Simulation summary

crystal; space group; system; functional; remark; computed band gap [eV]; experiment
Yb5O4(SeO3)2Cl3; C2/m; -; r²SCAN; -; 0.44; -
tetragonal LaRu₂Al₂; I4/mmm; -; LDA+SOC; -; 0.00; -
Na2NpO2Cl4; C2/m; -; HSE; -; 3.40; -
orthorhombic Mo₃Mn₃Ir₃Si₂Ge; Imm2; -; SOGGA; doubtful; 0.00; -
orthorhombic Hf₂Mo₂CN₂; Imm2; -; HISS; -; 0.00; -
LaAgZn11; C2/m; -; r²SCAN; -; 0.00; -
monoclinic RbPrSiSe₄; P2₁; -; r2SCAN+rVV10; 4f levels left out; 2.48; -
Bi3O4I; Pna21; -; HSE; -; 3.66; -
Cs2MgSiS4; Fddd; -; HSE; -; 4.32; -
monoclinic SrTa₂S₅O; Cm; +1% axial strain in the [001] direction; TASK; -; 1.96; -
triclinic C₁₂H₁₉BO₄; P1̄; -; HSE; -; 4.48; -
Na8As2Se; C2/m; -; r2SCAN+rVV10; -; 0.67; -
tetragonal MgSnN₂; I4̄2d; -; HSE; -; 2.21; MgSnN2 (alloy, Fm-3m): band gap 2.3 eV
Ba3Mg3In2Ga; P-62m; +3% biaxial strain in the (11-20) plane; HSE03; -; 0.00; -
tetragonal CdTe; P4₂/mnm; [001]–[110] shear strain: +2.25%; rev-vdW-DF2; -; 0.61; unstrained CdTe (zincblende, F-43m): band gap 1.43 eV (298 K)
MgPbSn2Se4; P2/m; +3.6% shear strain between [100] and [010]; r2SCAN0; -; 0.31; -
hexagonal Ta₄Ni₃; P6/mmm; -; HSEsol+SOC; -; 0.00; -
tetragonal Fr₂NbBr₄Cl₂; I4/mmm; -; r2SCAN+rVV10; -; 0.47; -
C4H10N2O4; P212121; -0.5% biaxial strain in the (001) plane; rVV10; -; 4.64; unstrained C4H10N2O4 (P212121): optical gap 5.1 eV (single crystal, UV-vis absorbance and diffuse reflectance edge)
RhAl; P42/mmc; -; GGA-PBEsol; -; 0.00; -
4Ha-TaSe₂; -; -3% (0001) biaxial strain; HSE06+D3(BJ); -; 0.00; unstrained TaSe2 (2H, P63/mmc): band gap 0 eV (a metal, no gap)
vacancy-ordered double perovskite Rb2TeBr6; Fm-3m; -; PBE+D3; -; 1.86; optical gap 2.07 eV (powder, UV-visible absorption edge)
monoclinic Y₃Lu₃Ta₂O₁₄; C2; -; HSE06@PBE; -; 5.54; -
orthorhombic Cs₂ZnSn₃Se₈; P2₁2₁2₁; at the r2SCAN+rVV10 geometry; LAK; -; 1.81; band gap 2.12 eV (orthorhombic)
rhombohedral MgHg₄SeTe₄; R3m; -; GGA-PBEsol; -; 0.00; -
MgCdO2; R3m; +3.6% biaxial strain in the (0001) plane; rVV10; -; 0.64; -
monoclinic WNb₃S₇Te; Pm; at 1.5 GPa; LDA; -; 0.00; -
orthorhombic Au₂CdPbS₄; Pmn2₁; -; WC; -; 0.25; -
cubic NbRu₂Mg; Fm3̄m; -; HSE12; -; 0.00; -
trigonal Ta₂PdNi₃Al₂; P3m1; in the unit cell of Zr₂PdNi₃Al₂; LDA; -; 0.00; -
trigonal LiMgAlH₆; P321; -; HSE; -; 4.54; -
tetragonal LaOCl; P4/nmm; r2SCAN-optimized structure; DD-r2SCANH with spin-orbit coupling; -; 6.67; -